DFT results

Task: estimate the DFT-r2SCAN result for Bi1 O3 Rb1 Sr1 (No. 164).
Answer: formation energy -1.99 eV/atom

Q: What does PET-OMAD-S (machine-learned potential) give for zircon LuVO4?
A: The lowest optical phonon at the zone centre (negative if imaginary) is 89.00 cm⁻¹.

Q: What does DFT-PBEsol give for fcc La?
A: The bulk modulus is 27 GPa.
Experimentally, it has a bulk modulus of 24.8 GPa (fcc).

Q: What does DFT (LDA) give for B1 ZnSe?
A: The volume is 18.1 Å³/atom.
In experiments on ZnSe (F-43m), the volume is 22.55 Å³/atom (diffraction).

Task: estimate the DFT-HSE06 result for B1 PbS.
Answer: computed least direct gap 0.80 eV
As measured, it has a smallest direct gap of 0.41 eV (rocksalt, 300 K).

Q: What does DFT-PBEsol give for B2 N1 P1 (No. 115)?
A: The lowest optical phonon at the zone centre (negative if imaginary) is 256.3 cm⁻¹.

Q: What does DFT-PBEsol give for rutile SnO2 (-2% equibiaxial strain in (001))?
A: The volume is 11.9 Å³/atom.
Experiment gives unstrained SnO2 (P42/mnm) a volume of 11.97 Å³/atom (diffraction).

Q: What does DFT-PBE give for B1 NaI?
A: The volume is 34.9 Å³/atom.
Measurements on NaI (Fm-3m) find a volume of 33.90 Å³/atom (diffraction).